{"formula": "CsCl-type MgRh", "sg": "Pm-3m", "xc": "PET-OMAD-S (machine-learned potential)", "coefficient of linear expansion at room temperature averaged over the three principal axes [ppm/°C]": 12.58, "mode-averaged Grüneisen parameter at room temperature": 1.780, "heat capacity C_p at room temperature [J/(mol K)]": 46.36, "entropy at 298.15 K [J/(mol K)]": 58.54}
{"formula": "lithium aluminum ditelluride (LiAlTe2)", "sg": "I-42d, tetragonal", "xc": "DFT-PBEsol", "coefficient of linear expansion at room temperature averaged over the three principal axes [ppm/°C]": 8.938, "mode-averaged Grüneisen parameter at room temperature": 0.626, "heat capacity C_p at room temperature [J/(mol K)]": 91.36, "entropy at 298.15 K [J/(mol K)]": 142.44}
{"formula": "L12 PdCu3", "xc": "DFT-PBEsol", "coefficient of linear expansion at room temperature averaged over the three principal axes [ppm/°C]": 12.60, "mode-averaged Grüneisen parameter at room temperature": 2.070, "heat capacity C_p at room temperature [J/(mol K)]": 97.40, "entropy at 298.15 K [J/(mol K)]": 130.60}
{"formula": "Ba4SeS3", "sg": "Pm-3m", "xc": "PET-OMAD-S (machine-learned potential)", "coefficient of linear expansion at room temperature averaged over the three principal axes [ppm/°C]": 14.42, "mode-averaged Grüneisen parameter at room temperature": 1.534, "heat capacity C_p at room temperature [J/(mol K)]": 197.52, "entropy at 298.15 K [J/(mol K)]": 336.24}
{"formula": "rock-salt hafnium(III) nitride (HfN)", "sg": "Fm-3m, cubic", "xc": "DFT-PBEsol", "coefficient of linear expansion at room temperature averaged over the three principal axes [ppm/°C]": 6.045, "mode-averaged Grüneisen parameter at room temperature": 1.834, "heat capacity C_p at room temperature [J/(mol K)]": 40.00, "entropy at 298.15 K [J/(mol K)]": 44.08, "expt.": "linear thermal expansion coefficient = 6.9 10⁻⁶/K (cubic B1, 273 to 1273 K), heat capacity = 40.4 J/(mol K), standard entropy = 45.2 J/(mol K) (cubic, 298 K)"}
{"formula": "rock-salt sodium bromide (NaBr)", "sg": "Fm-3m, cubic", "xc": "DFT-PBEsol", "coefficient of linear expansion at room temperature averaged over the three principal axes [ppm/°C]": 38.38, "mode-averaged Grüneisen parameter at room temperature": 1.628, "heat capacity C_p at room temperature [J/(mol K)]": 51.28, "entropy at 298.15 K [J/(mol K)]": 85.90, "expt.": "linear thermal expansion coefficient = 43 10⁻⁶/K (NaCl type), Grüneisen parameter = 1.55 (NaCl structure, high-temperature limit), heat capacity = 51.4 J/(mol K) (298 K), standard entropy = 86.82 J/(mol K) (B1, 298 K)"}
{"formula": "zinc-blende beryllium selenide (BeSe)", "case": "at a pressure of 12 GPa", "xc": "DFT-PBEsol", "coefficient of linear expansion at room temperature averaged over the three principal axes [ppm/°C]": 3.522, "mode-averaged Grüneisen parameter at room temperature": 0.645, "heat capacity C_p at room temperature [J/(mol K)]": 36.76, "entropy at 298.15 K [J/(mol K)]": 39.92}
{"formula": "wulfenite (lead molybdenum oxide) (PbMoO4)", "sg": "I41/a, tetragonal", "xc": "PET-OMAD-S (machine-learned potential)", "coefficient of linear expansion at room temperature averaged over the three principal axes [ppm/°C]": 16.31, "mode-averaged Grüneisen parameter at room temperature": 1.512, "heat capacity C_p at room temperature [J/(mol K)]": 121.50, "entropy at 298.15 K [J/(mol K)]": 162.96, "expt.": "linear thermal expansion coefficient = 18.7 10⁻⁶/K (powder, 298 to 1173 K, high-temperature X-ray diffraction), Grüneisen parameter = 1.362 (298 K, Hill average from single-crystal elastic constants, ultrasonic pulse), heat capacity = 119.7 J/(mol K) (298.15 K), standard entropy = 166.1 J/(mol K) (wulfenite, 298 K)"}
{"formula": "RhZn", "sg": "Pm-3m", "xc": "PET-OMAD-S (machine-learned potential)", "coefficient of linear expansion at room temperature averaged over the three principal axes [ppm/°C]": 11.33, "mode-averaged Grüneisen parameter at room temperature": 2.168, "heat capacity C_p at room temperature [J/(mol K)]": 47.98, "entropy at 298.15 K [J/(mol K)]": 63.76}
{"formula": "rock-salt LaTe", "sg": "Fm-3m", "xc": "PET-OMAD-S (machine-learned potential)", "coefficient of linear expansion at room temperature averaged over the three principal axes [ppm/°C]": 7.238, "mode-averaged Grüneisen parameter at room temperature": 1.363, "heat capacity C_p at room temperature [J/(mol K)]": 49.40, "entropy at 298.15 K [J/(mol K)]": 97.18, "expt.": "linear thermal expansion coefficient = 18 10⁻⁶/K (293 to 573 K, X-ray)"}
{"formula": "KI", "sg": "Fm-3m", "xc": "PET-OMAD-S (machine-learned potential)", "coefficient of linear expansion at room temperature averaged over the three principal axes [ppm/°C]": 38.78, "mode-averaged Grüneisen parameter at room temperature": 1.446, "heat capacity C_p at room temperature [J/(mol K)]": 51.84, "entropy at 298.15 K [J/(mol K)]": 109.82, "expt.": "linear thermal expansion coefficient = 40 10⁻⁶/K (300 K), Grüneisen parameter = 1.63 (298.15 K, thermodynamic), heat capacity = 52.9 J/(mol K) (298 K), standard entropy = 104.35 J/(mol K) (298 K)"}
{"formula": "Mg4K4Sb3P", "sg": "I4mm, tetragonal", "xc": "PET-OMAD-S (machine-learned potential)", "coefficient of linear expansion at room temperature averaged over the three principal axes [ppm/°C]": 23.93, "mode-averaged Grüneisen parameter at room temperature": 1.199, "heat capacity C_p at room temperature [J/(mol K)]": 292.7, "entropy at 298.15 K [J/(mol K)]": 457.6}
{"formula": "CsCl-type nickel monoaluminide (NiAl)", "xc": "DFT-PBEsol", "coefficient of linear expansion at room temperature averaged over the three principal axes [ppm/°C]": 11.80, "mode-averaged Grüneisen parameter at room temperature": 1.922, "heat capacity C_p at room temperature [J/(mol K)]": 45.90, "entropy at 298.15 K [J/(mol K)]": 51.00, "expt.": "linear thermal expansion coefficient = 13.5 10⁻⁶/K (polycrystal, 293 to 473 K, push-rod dilatometry), heat capacity = 10.984 cal/(mol K) (298 K), standard entropy = 54.1 J/(mol K) (cubic, 298 K)"}
{"formula": "B3 aluminium arsenide (AlAs)", "xc": "PET-OMAD-S (machine-learned potential)", "coefficient of linear expansion at room temperature averaged over the three principal axes [ppm/°C]": 3.910, "mode-averaged Grüneisen parameter at room temperature": 0.492, "heat capacity C_p at room temperature [J/(mol K)]": 44.38, "entropy at 298.15 K [J/(mol K)]": 56.24, "expt.": "linear thermal expansion coefficient = 5.2 10⁻⁶/K (sphalerite, 300 to 1100 K, mean, from lattice parameter data), Grüneisen parameter = 0.66 (high-temperature value, thermal expansion), heat capacity = 45.8 J/(mol K) (zincblende, single crystal), standard entropy = 60.2 J/(mol K) (cubic, 298 K)"}
{"formula": "rock-salt ZrN", "sg": "Fm-3m", "xc": "DFT-PBEsol", "coefficient of linear expansion at room temperature averaged over the three principal axes [ppm/°C]": 6.100, "mode-averaged Grüneisen parameter at room temperature": 1.777, "heat capacity C_p at room temperature [J/(mol K)]": 39.96, "entropy at 298.15 K [J/(mol K)]": 37.50, "expt.": "linear thermal expansion coefficient = 7.2 10⁻⁶/K (cubic, 293 to 1273 K), heat capacity = 40.4 J/(mol K) (298 K), standard entropy = 9.29 cal/(mol K) (298 K, S298 - S0, without zero-point entropy)"}
{"formula": "cubic sodium monosulfide (Na2S)", "xc": "DFT-PBE", "coefficient of linear expansion at room temperature averaged over the three principal axes [ppm/°C]": 26.34, "mode-averaged Grüneisen parameter at room temperature": 1.346, "heat capacity C_p at room temperature [J/(mol K)]": 72.96, "entropy at 298.15 K [J/(mol K)]": 97.29, "expt.": "heat capacity = 20.299 cal/(mol K) (298 K), standard entropy = 96 J/(mol K)"}